Calculated properties

- C16H10ClCuN5O (space group #2): hybrid DFT (HSE06) calculated smallest direct gap 2.37 eV
- alpha-silver gallium oxide (space group #166): B3LYP calculated smallest direct gap 3.59 eV; vs expt.: AgGaO2 (Pna21): band gap = 2.19 eV (powder)
- C16H12BrNO3 (space group #2): hybrid DFT (HSE06) calculated smallest direct gap 3.46 eV, calculated band-gap energy (incl. SOC) 3.44 eV
- Sr2Zn3As2O2 (space group #139): hybrid DFT (HSE06) calculated smallest direct gap 1.57 eV, calculated band-gap energy (incl. SOC) 1.41 eV, crystallographic density Dx 5.76 g/cm³, ΔE vs. competing phases 4 meV/atom